Q: What does r²SCAN+rVV10 give for Sr6Te3SeS2 (C2/m) (remark: without LO-TO splitting)?
A: The highest zone-center phonon frequency is 194 cm⁻¹.

Q: What does r²SCAN+rVV10 give for a Ti<sub>3</sub>AlC<sub>2</sub>(0001)/LaMg<sub>2</sub>(111) stack?
A: The work of separation is 2.65 J/m², the shortest distance across is 3.04 Å and the contact potential is 0.93 eV.

Q: What does r2SCAN give for Sm2Pt3Ge5 (Ibam)?
A: The shear modulus is 44 GPa.

Task: estimate the r²SCAN + SOC result for electrons in Ag3In(AsO4)2 (C2/m) (remark: The undoped crystal's own electrons and holes change the coefficient by 10 μV/K or more up to 10¹⁸ per cm³ at 900 K, and the second set's often at heavier doping and lower temperature too. Those values hang on the gap, and on giving electrons and holes the same relaxation time. r2SCAN usually makes a gap too narrow. HSE06 gives these bands a gap of 2.00 eV).
Answer: highest power factor over relaxation time (300 K) 2.3 ×10¹⁰ W/(m K² s), highest power factor over relaxation time (600 K) 6.4 ×10¹⁰ W/(m K² s) and highest power factor over relaxation time (900 K) 12 ×10¹⁰ W/(m K² s)

Task: estimate the r2SCAN result for trigonal Ca<sub>2</sub>MgNiGa<sub>6</sub> (P-3m1, No. 164).
Answer: field gradient Vzz (Ca) -0.74 ×10²¹ V/m², field gradient's asymmetry (Ca) 0.00, quadrupole coupling size (Ca) 0.728 MHz, highest NQR line (Ca) 0.156 MHz, field gradient Vzz (Mg) -0.82 ×10²¹ V/m² and field gradient's asymmetry (Mg) 0.00

Task: estimate the r2SCAN result for the Ta<sub>2</sub>Si/Si(100) interface, with As segregation.
Answer: interface energy 1.40 J/m²

Task: estimate the HSE06 result for monoclinic As<sub>2</sub>Se<sub>3</sub> (P2<sub>1</sub>/c, No. 14).
Answer: computed least direct gap 2.25 eV and computed band gap with spin-orbit coupling 1.98 eV
Experiment gives it a band gap of 2.1 eV (crystalline). Experiment gives As2Se3 (phase not stated) a smallest direct gap of 2.0 eV (single crystal, 300 K, optical absorption).

Q: What does r2SCAN give for orthorhombic La<sub>2</sub>Cu<sub>2</sub>O<sub>5</sub> (Pbam, No. 55) (+0.8% (100) biaxial strain)?
A: The lattice constant a is 5.391 Å, the lattice constant b is 10.59 Å, the lattice constant c is 3.926 Å, the density is 7.187 g/cm³, the mean distance to the nearest neighbour is 2.034 Å and the shortest distance from Cu to its first shell of neighbours is 1.893 Å.
Experimentally, La2Cu2O5 (Pbam) has a = 5.546, b = 10.472, c = 3.88 Å (296 K, diffraction, on the paper's own axes).

Q: What does r²SCAN+rVV10 shifted to the HSE06 gap give for triclinic C<sub>16</sub>H<sub>22</sub>N<sub>2</sub>O<sub>4</sub>S (P1, No. 1)?
A: The computed onset above band gap is 0.00 eV, the onset of direct absorption at 10 per μm is 2.53 eV, the direct absorption at 589 nm is 0.00 per μm and the efficiency of an ideal solar cell 0.5 μm thick by direct absorption is 12.1 %.

Q: What does r2SCAN give for hexagonal Y<sub>3</sub>NiZn<sub>3</sub>Ge<sub>2</sub> (11-20) (P-62m, No. 189) (terminated by Zn over 2 Y)?
A: The work function is 2.71 eV.

Q: What does PET-OMAD-S (machine-learned potential) give for tetragonal KNaAl<sub>2</sub>Ge<sub>2</sub> (P4mm, No. 99) (remark: without LO-TO splitting)?
A: The highest zone-center phonon frequency is 315 cm⁻¹.

Task: estimate the r2SCAN result for cubic ScHfNiPt (F-43m, No. 216).
Answer: unscreened plasma energy of free electrons 5.51 eV, lowest plasmon 12.79 eV, plasmonic quality −ε1/ε2 at 633 nm 0.03, sunlight absorbed by an opaque piece 41 %, daylight through a 10 nm film 44 % and mean interband ε2 from 800 to 2500 nm 19